Computed values

orthorhombic GaCoMn<sub>2</sub> [Imm2], T = 300 K by r2SCAN (remark: metallic, and in good metals electrons carry most of the heat; the lattice part leaves out scattering by electrons, so may be too high) -> κ<sub>ph</sub> ∥ a 17 W m-1 K-1, κ<sub>L</sub> along b 15 W m-1 K-1, κ<sub>ph</sub> ∥ c 13 W m-1 K-1
monoclinic LaPS<sub>4</sub> [P2<sub>1</sub>/m] by r2SCAN+rVV10 -> m<sub>h</sub>* along b 1.9 m_0, hole eff. mass (19° from c) 2.1 m_0, valence-band hole effective mass at an angle of 19° to the reciprocal axis a* 17 m_0
monoclinic ordered WSi<sub>0.75</sub>Ge<sub>0.25</sub> [C2/m] by PBEsol (remark: doubtful: it relaxed to a cell whose proportions differ from the given one's by over 8%) -> lowest zone-center optical phonon frequency (negative if imaginary) 89.14 cm^-1, electron-phonon coupling strength λ 0.885, mean free path l<sub>e</sub> of conduction electrons at 300 K 2.907 nm
Rh2O3(II)-type gallium(III) oxide, substitutional magnesium impurity at the gallium site (MgGa) by HSE06 -> charge-state transition level (+1/−1) referenced to the VBM 1.08 eV, charge-state transition level (+1/−1) under the CBM 3.21 eV
Al<sub>2</sub>BaGe<sub>2</sub>O<sub>8</sub> feldspar by r2SCAN -> n(Ge 4p) per atom summed over filled states 1.0, DOS-weighted average of E − E<sub>VBM</sub> over occupied Ge 4p states -3.55 eV, n(O 2p) per atom summed over filled states 5.2, DOS-weighted average of E − E<sub>VBM</sub> over occupied O 2p states -1.81 eV
Ti3RhCo2 [P4/mmm] by PET-OMat-S (machine-learned potential) -> lowest zone-center optical phonon frequency (negative if imaginary) 89.90 cm^-1
monoclinic ordered BaGa<sub>1.5</sub>Al<sub>0.5</sub> [Cm] by HSE06 (remark: doubtful: it includes the strain energy of another functional's geometry) -> formation energy per atom -0.45 eV atom⁻¹
K2AuP [Cmcm], Au on K's site by r2SCAN+rVV10 with HSE06 band edges -> charge-state transition level (0/−1) referenced to the VBM 1.35 eV, charge-state transition level (0/−1) under the CBM 0.14 eV, charge-state transition level (−1/−2) referenced to the VBM 1.40 eV, charge-state transition level (−1/−2) under the CBM 0.09 eV
orthorhombic LaBr<sub>2</sub>I [Cmcm] by HISS (remark: doubtful: it relaxed to a cell whose proportions differ from the given one's by over 8%) -> Debye temperature Θ<sub>D</sub> from the average sound velocity 117.0 K
trigonal molybdenum sulfide selenide (MoSeS) [P-3m1], sulfur on the molybdenum site (SMo) by HSE06 -> charge-state transition level (0/−1) referenced to the VBM 0.77 eV, charge-state transition level (0/−1) under the CBM 0.49 eV
CuGeAsS [R3m], Ge on Cu's site by HSE06 (remark: further charges may be stable) -> charge-state transition level (+1/0) referenced to the VBM 0.37 eV, charge-state transition level (+1/0) under the CBM 0.02 eV
C16H14N4O2S [P-1] by HSE06 -> computed band-gap energy 3.57 eV
Ga2Al2N3As [Pmm2] by HISS -> computed band-gap energy 0.00 eV
monoclinic RuCaNa<sub>2</sub>Cl<sub>8</sub> [P2/m] by r2SCAN+rVV10 -> volume 24.8 Å3/atom
trigonal Nb<sub>2</sub>Mg<sub>4</sub>O<sub>9</sub> [P-3c1], free holes by HSE06 + spin-orbit coupling -> Seebeck coefficient S at T = 600 K and doping concentration 1e+18 cm⁻³ 789 μV K⁻¹, Seebeck coefficient S at T = 600 K and doping concentration 1e+19 cm⁻³ 590 μV K⁻¹, Seebeck coefficient S at T = 600 K and doping concentration 1e+20 cm⁻³ 393 μV K⁻¹, Seebeck coefficient S at T = 600 K and doping concentration 1e+21 cm⁻³ 202 μV K⁻¹
H2Se4O9 [P-1] by r2SCAN+rVV10 -> formation energy per atom -0.80 eV atom⁻¹
PbPtO4 [I41md], in the unit cell of SnPtO4 by HSE06 -> computed band-gap energy 2.42 eV
monoclinic ordered Sr<sub>0.5</sub>Ca<sub>0.5</sub>O<sub>2</sub> [C2] by r2SCAN (remark: signs depend on the cell's orientation) -> second-harmonic generation coefficient d23 -1.50 pm/V, second-harmonic generation coefficient d14 1.12 pm/V, second-harmonic generation coefficient d22 -0.81 pm/V, second-harmonic generation coefficient d16 -0.63 pm/V
In2AlGaSe4 [P1] by r2SCAN -> volume 27.9 Å3/atom
Sr2WO5 [C2/c], holes by HSE06 + spin-orbit coupling -> Seebeck coefficient S at T = 300 K and doping concentration 1e+18 cm⁻³ 612 μV K⁻¹, Seebeck coefficient S at T = 300 K and doping concentration 1e+19 cm⁻³ 414 μV K⁻¹, Seebeck coefficient S at T = 300 K and doping concentration 1e+20 cm⁻³ 221 μV K⁻¹, Seebeck coefficient S at T = 300 K and doping concentration 1e+21 cm⁻³ 69 μV K⁻¹
tetragonal SnHgPo [P4/nmm] by r2SCAN+rVV10 -> lightness (L*) 85, CIELAB a* 1, CIE b* 1, CIELAB chroma C* 1
triclinic V<sub>3</sub>CrSe<sub>6</sub> [P-1] by r2SCAN -> rms vibrational amplitude of chromium along a single axis at T = 298 K 0.087 angstrom, rms vibrational amplitude of vanadium along a single axis at T = 298 K 0.097 angstrom, rms vibrational amplitude of selenium along a single axis at T = 298 K 0.089 angstrom
trigonal MoWTe<sub>2</sub>Se<sub>2</sub> [P3m1], T = 600 K by r2SCAN+rVV10 -> κ<sub>ph</sub> ∥ a 16 W m-1 K-1, κ<sub>L</sub> along b 16 W m-1 K-1, κ<sub>ph</sub> ∥ c 0.80 W m-1 K-1
orthorhombic Au<sub>6</sub>Pt<sub>6</sub>Sr [Immm] by r2SCAN -> average Bader volume of Sr 16.7 Å^3, average Bader volume of Pt 17.4 Å^3, average Bader volume of Au 19.1 Å^3
monoclinic Zn<sub>4</sub>Cu<sub>2</sub>Sr<sub>3</sub> [C2/m] by r2SCAN -> volume 23.7 Å3/atom
Ga2PdEr [Cmcm, No. 63] by r2SCAN -> bare intraband plasma frequency ħω_p 4.54 eV, minimum unscreened plasma energy over polarizations 4.44 eV, lowest plasmon frequency 14.24 eV, −ε′/ε″ (633 nm) 0.12, absorptance averaged over the solar spectrum in the opaque limit 43 %, visible transmittance T<sub>vis</sub> at a film thickness of 10 nm 27 %
tetragonal AlSr<sub>2</sub>O<sub>4</sub> [I4/mmm] by HSE06 (remark: doubtful: the average over energy may be far from the value at the Fermi level itself, and can even change the other way) -> N(E) within ~0.2 eV of E<sub>F</sub> 0.665 states/eV per atom
TiAl3-type Pt<sub>3</sub>Ta by r2SCAN -> volume 15.6 Å3/atom [experiment: Pt3Ta (Pmmn): volume = 15.39 Å³/atom (diffraction)]
FeSrCs2O6 [Fm-3m, No. 225] by PBEsol (remark: not the ground state; doubtful) -> lowest zone-center optical phonon frequency (negative if imaginary) -62.24 cm^-1
trigonal Al<sub>4</sub>In<sub>2</sub>N<sub>3</sub>Sb<sub>3</sub> [P3m1] by r2SCAN -> N(E) within ~0.4 eV of E<sub>F</sub> 0.323 states/eV per atom
orthorhombic La<sub>5</sub>N<sub>4</sub>F [Immm] by r2SCAN (remark: metallic, and in good metals electrons carry most of the heat) -> B/G 1.90, longitudinal sound velocity v<sub>L</sub> 5.33 km/s, shear wave velocity 2.96 km/s, Debye sound velocity v<sub>D</sub> 3.30 km/s, Debye temperature 372 K, minimal lattice thermal conductivity (k<sub>min</sub>) 0.90 W m-1 K-1
TlCdGaF6 [Imma] by r2SCAN -> n(Tl 6s) per atom summed over filled states 1.9, DOS-weighted average of E − E<sub>VBM</sub> over occupied Tl 6s states -1.28 eV, n(Tl 6p) per atom summed over filled states 0.3, DOS-weighted average of E − E<sub>VBM</sub> over occupied Tl 6p states -2.36 eV, n(Cd 4d) per atom summed over filled states 10, DOS-weighted average of E − E<sub>VBM</sub> over occupied Cd 4d states -5.40 eV